When Cu₂GaAlO₄ in P6̄m2 is calculated with DFT-PBEsol, the average electron effective mass is 0.65 m0. We ran r2SCAN+rVV10 on the Tl(0001)/ZrSi₂(001) interface and found that its reversible work per unit area to separate the interface into two free surfaces is 1.24 J/m^2, its W_adh (upper limit 2 × metal surface energy) is 0.94 J/m^2, its wetting angle is 0 deg and its equilibrium interfacial distance d0 is 2.51 Å. We ran r2SCAN+rVV10 on CsEuS2 in P63/mmc and found that its avg. Im ε_inter for λ from 800 to 2500 nm is 2.1. When CaNi2Zn2 in I4/mmm is calculated with DFT-r2SCAN, the bulk modulus K is 86 GPa. When V₂Ru₅Rh in I4/mmm is calculated with DFT-r2SCAN, the shear modulus G is 146 GPa, the modulus of elasticity is 377 GPa, the Poisson's ratio is 0.29, the theoretical density is 11 g/cm^3, the bulk modulus under hydrostatic loading is 298 GPa and the universal elastic anisotropy index is 0.84. We ran DFT-r2SCAN on a neutral V(Ge) center (next to 3 Te) in Ge₂Bi₂STe₄ in R3m (supercell size: 36 atoms, reference: pure elements) (remark: doubtful: it includes the strain energy of another functional's geometry) and found that its formation energy E_f is 0.51 eV. When Ni2B (I4/mcm) is measured, the bulk modulus is 236.8 GPa (powder, high-pressure X-ray diffraction). When Ni₂B in Fm3̄m is calculated with DFT-r2SCAN, the bulk modulus K is 248 GPa. When Nd₃YSe₆ in R3 is calculated with DFT-r2SCAN (remark: 4f moments left out), the net magnetic moment μ is 0.00 μB per atom. When La₂Mg₄RuIr in Amm2 is calculated with DFT-r2SCAN, the ε″ (interband, 0.5 eV) is 73, the ε″ (interband, 0.75 eV) is 37, the ε″ (interband, 1 eV) is 26, the ε″ (interband, 1.25 eV) is 23, the ε″ (interband, 1.5 eV) is 21 and the ε″ (interband, 2 eV) is 17. When Ni₂MnAl in P4/mmm is calculated with DFT-r2SCAN, the ε″ (interband, 0.5 eV) is 32, the ε″ (interband, 0.75 eV) is 33, the ε″ (interband, 1 eV) is 25, the ε″ (interband, 1.25 eV) is 18, the ε″ (interband, 1.5 eV) is 16 and the ε″ (interband, 2 eV) is 14. When a randomly substituted solid solution of Ta₀.₂₂₂Nb₀.₇₇₈Ge₂ in P6₂22 is calculated with DFT-r2SCAN, the enthalpy of formation is -0.30 eV atom⁻¹. When n-type conduction in TmAgSn in P6₃mc is calculated with r2SCAN + SOC (remark: The undoped crystal's own electrons and holes change the coefficient by 10 μV/K or more up to 10²¹ per cm³ at 300 K, up to 10²¹ at 600 K and up to 10²¹ at 900 K, and the second set's often at heavier doping and lower temperature too. Those values hang on the overlap, and on giving electrons and holes the same relaxation time. r2SCAN can close a real gap. In the DFT code and without spin-orbit coupling, HSE06 gives these bands no gap), the Seebeck coefficient (1e+18 cm⁻³ doping, 900 K) is -31 uV/K, the Seebeck coefficient (1e+19 cm⁻³ doping, 900 K) is -32 uV/K, the Seebeck coefficient (1e+20 cm⁻³ doping, 900 K) is -33 uV/K and the Seebeck coefficient (1e+21 cm⁻³ doping, 900 K) is -35 uV/K.